DFT results

Q: What does DD-r2SCANH with spin-orbit coupling give for La2AlO3N [I4mm]?
A: The DD-r²SCANH direct–fundamental gap difference E_g,dir − E_g is 0.00 eV.

Q: What does r2SCAN+rVV10 give for rhombohedral calcium uranate [R-3m]?
A: The modulus of rigidity (G) is 70 GPa and the E is 184 GPa.

Q: What does DFT-r2SCAN give for orthorhombic OsNiW [Ama2]?
A: The magnetic moment per atom is 0.00 μB per atom.

Task: estimate the DFT-HSE06 result for Ba2OTe [P4/nmm].
Answer: calculated energy band gap 2.65 eV
In the lab, it shows a band gap of 2.93 eV (single crystal, optical absorption edge).

Q: What does DFT-PBEsol give for tetragonal PtLiH2 [P4/mmm]?
A: The ρ_el-ph (T = 300 K, lowest-resistivity direction) is 4.21 μΩ cm, the electrical resistivity anisotropy ratio (max/min) is 2.71, the Ziman resistivity ρ_e-ph at T = 77 K is 0.30 μΩ cm, the phonon-limited temperature coefficient of resistivity α (300 K) is 0.52 % per K, the Drude transport lifetime τ_tr at T = 300 K is 14.6 fs and the DFT-PBEsol intraband plasma frequency is 7.92 eV.

Task: estimate the r2SCAN+rVV10 result for cubic Ni3Hf3Sb4 [I-43d].
Answer: magnetic moment per atom 0.00 μB per atom

Q: What does DFT-PBE give for rhombohedral PtNi2Ca [R-3m]?
A: The atomic volume is 16.1 Å³/atom.

Task: estimate the r2SCAN+rVV10 result for tetragonal PbRb [I4_1/acd].
Answer: modulus of rigidity (G) 8 GPa and E 20 GPa

Q: What does r2SCAN, of the electrons alone, at long wavelengths give for monoclinic PtBiCsO3 [C2/m]?
A: The refraction index is 2.022 and the optical anisotropy Δn is 0.360.

Q: What does SCAN give for rhombohedral MgGeS3 [R-3]?
A: The calculated smallest valence-to-conduction band gap at the same k-point is 1.353 eV.

Task: estimate the DFT-PBEsol result for orthorhombic nickel monosilicide [Pnma].
Answer: ρ_el-ph (T = 300 K, lowest-resistivity direction) 8.58 μΩ cm, electrical resistivity anisotropy ratio (max/min) 1.06, Ziman resistivity ρ_e-ph at T = 77 K 0.99 μΩ cm, phonon-limited temperature coefficient of resistivity α (300 K) 0.39 % per K, Drude transport lifetime τ_tr at T = 300 K 19.4 fs and DFT-PBEsol intraband plasma frequency 5.35 eV
In the lab, it shows a plasma energy of 3.8 eV (Drude fit to optical constants).

Task: estimate the optB88-vdW result for monoclinic NbTaO5 [P2_1/m] (+2.25% shear strain between [001] and [010]) (remark: doubtful).
Answer: harmonic mean of the directional hole effective masses 2.355 m₀

Task: estimate the DFT-HSE06 result for NaTaS2 [P-6m2].
Answer: calculated energy band gap 0.91 eV

Q: What does DFT-r2SCAN give for monoclinic GaSc2K3O6 [C2/m]?
A: The calculated density is 3.93 g/cm³, the formation energy ΔE_cp relative to the most competing phases is 79 meV/atom and the E_coh is 5.16 eV/atom.

Task: estimate the DFT-r2SCAN result for cubic ordered Na1.25Li0.75Te [P-43m] (remark: doubtful: it includes the strain energy of another functional's geometry).
Answer: ΔH_f -1.13 eV/atom

Q: What does DFT-r2SCAN give for tetragonal RuNb2B2 [P4/mnc]?
A: The ΔH_f is -0.69 eV/atom.

Task: estimate the r2SCAN+rVV10 result for BaAu2Te2 [Pnma].
Answer: atomic volume 28.8 Å³/atom

Task: estimate the DFT-r2SCAN result for IrCuAl2 [P4/mmm].
Answer: product of resistivity and electron mean free path in the ab plane 17.29 10⁻¹⁶ Ω m² and c-axis resistivity–mean free path product 8.664 10⁻¹⁶ Ω m²

Task: estimate the r2SCAN+U result for SrMo2O2(P2O7)2 [P21/c].
Answer: calculated density 3.72 g/cm³ and formation energy ΔE_cp relative to the most competing phases -3 meV/atom

Q: What does DFT-r2SCAN give for PtBeSi [P4/nmm]?
A: The calculated density is 8.99 g/cm³, the E_coh is 5.11 eV/atom and the density of states at the Fermi level is 0.375 per eV per atom.

Task: estimate the DFT-r2SCAN result for tetragonal RuBaB [P4/nmm] (no spin).
Answer: ΔH_f -0.30 eV/atom

Task: estimate the DFT-r2SCAN result for tetragonal Fe2ZrSi2 [I4/mmm] (no spin).
Answer: bulk modulus B 197 GPa

Q: What does r2SCAN+rVV10 give for tetragonal ordered BiOI0.5Cl0.5 [P4mm] (remark: or more)?
A: The m_h* along the heaviest direction is 50 m₀.

Q: What does r2SCAN+rVV10 give for Pb2TiSnO6 [P4/mmm] (remark: doubtful)?
A: The harmonic mean of the directional hole effective masses is 0.526 m₀.

Task: estimate the r2SCANh result for HfZrO4 [I41md].
Answer: ΔH_f -3.75 eV/atom

Q: What does DFT-HSE06 give for monoclinic VCsN2 [C2/c]?
A: The calculated minimum direct band gap is 1.93 eV.

Task: estimate the r2SCAN+U result for tetragonal PdNi2O4 [P4/mmm].
Answer: highest magnetic moment on any atom 1.72 μB, μ_0M_s 0.00 T, abs(P(E_F)) 0.0 % and energy change from FM to the most stable non-FM ordering -24 meV per magnetic atom

Task: estimate the r2SCAN+rVV10 with independent particles and HSE06's gap result for monoclinic BaTeI [P2_1/c].
Answer: electronic contribution to the relative permittivity at the independent-particle level 8.11, difference in optical absorption threshold between polarizations 1.29 eV, theoretical maximum solar cell efficiency for a film 500 nm thick 19.4 % and optical absorption coefficient α at 589 nm 39.15 per μm

Task: estimate the DFT-r2SCAN result for orthorhombic HfTe2Se3 [Cmcm].
Answer: calculated energy band gap 0.00 eV

Task: estimate the DFT-PBEsol result for LiO3Br [R3m].
Answer: softest optical mode frequency at q = 0 (negative if unstable) -26.93 cm^-1, average high-frequency dielectric constant 2.897, n_∞ (orientational average) 1.702 and linear birefringence (e-ray index minus o-ray index) -0.122

Q: What does r2SCAN+rVV10 give for trigonal Lu2NCl2 [P-3m1]?
A: The width of the transparency window above the lowest plasmon is 0.00 eV, the width of the photon-energy range with indefinite permittivity is 1.22 eV, the CIELAB chroma is 18, the lightness in CIE L*a*b* colour space is 49, the a* (CIE 1976 L*a*b*) is 15 and the b* is 9.

Q: What does DFT-PBEsol give for tetragonal Al2Zn2Na [I4/mmm]?
A: The atomic volume is 18.7 Å³/atom.